Calculated properties

We ran DFT (PBEsol) on a (010)-oriented Zr2HfCN2 surface (Imm2, orthorhombic) (9.1 Å thick) and found that its density of states within about 0.2 eV of the Fermi energy is 0.220 states/eV per atom. We ran DFT-LDA on D022 Al3Ti (I4/mmm, tetragonal) and found that its density of states within about 0.2 eV of the Fermi energy is 0.425 states/eV per atom and its mean Fermi velocity ⟨vF⟩ is 4.651 10⁵ m/s. We ran DFT (PBEsol) on NiAs-type CuSn (at 2 gigapascals) and found that its density of states within about 0.2 eV of the Fermi energy is 0.305 states/eV per atom, its mean Fermi velocity ⟨vF⟩ is 11.41 10⁵ m/s, its orientationally averaged unscreened plasma frequency is 8.300 eV, its ab-plane unscreened plasma frequency is 8.627 eV, its c-axis Drude plasma frequency is 7.603 eV and its ⟨ρλ⟩ (orientational average) is 8.866 10⁻¹⁶ Ω m². We ran DFT (r2SCAN) on Zr3HfN4 (P4/mmm, tetragonal) and found that its density of states within about 0.2 eV of the Fermi energy is 0.306 states/eV per atom, its shear modulus (VRH average) is 160.0 GPa, its polycrystalline Young's modulus (Hill) is 400.1 GPa, its elastic stiffness constant C11 is 466.5 GPa, its elastic stiffness constant C12 is 216.0 GPa and its elastic stiffness constant C13 is 115.7 GPa. We ran DFT (r2SCAN) on TiZrN2 (P-6m2, hexagonal) and found that its density of states within about 0.2 eV of the Fermi energy is 0.277 states/eV per atom, its mean Fermi velocity ⟨vF⟩ is 4.188 10⁵ m/s, its orientationally averaged unscreened plasma frequency is 4.356 eV, its ab-plane unscreened plasma frequency is 3.372 eV, its c-axis Drude plasma frequency is 5.847 eV and its ⟨ρλ⟩ (orientational average) is 14.66 10⁻¹⁶ Ω m². Experimentally, unstrained Nb (Im-3m) has a plasma energy of 7.91 eV (from infrared Drude fit, optical), a plasma energy of 7.21 eV (from infrared Drude fit, optical) and a product of resistivity and mean free path of 3.7 10⁻¹⁶ Ω m² (the empirical constant of Goodman and Kuhn). When body-centered cubic Nb (under biaxial strain of -1.5% in the (001) plane) is calculated with DFT (PBEsol), the density of states within about 0.2 eV of the Fermi energy is 1.468 states/eV per atom, the mean Fermi velocity ⟨vF⟩ is 5.721 10⁵ m/s, the orientationally averaged unscreened plasma frequency is 9.498 eV, the ab-plane unscreened plasma frequency is 9.580 eV, the c-axis Drude plasma frequency is 9.331 eV and the ⟨ρλ⟩ (orientational average) is 3.789 10⁻¹⁶ Ω m². We ran DFT (PBEsol) on L12 Al3Sc (in the unit cell of ScGa3) and found that its density of states within about 0.2 eV of the Fermi energy is 0.308 states/eV per atom, its orientationally averaged unscreened plasma frequency is 5.796 eV and its ⟨ρλ⟩ (orientational average) is 13.01 10⁻¹⁶ Ω m². Measurements on unstrained W (Im-3m) find a plasma energy of 6.41 eV (Drude fit by eye to infrared optical constants). When body-centered cubic W (under biaxial strain of -3% in the (001) plane) is calculated with DFT (PBE), the density of states within about 0.2 eV of the Fermi energy is 0.475 states/eV per atom, the mean Fermi velocity ⟨vF⟩ is 8.257 10⁵ m/s, the E(ε) − E(0) is 55.65 meV per atom, the average of the two in-plane principal stresses (tension taken as positive) is -18.68 GPa, the orientationally averaged unscreened plasma frequency is 8.264 eV and the ab-plane unscreened plasma frequency is 8.360 eV.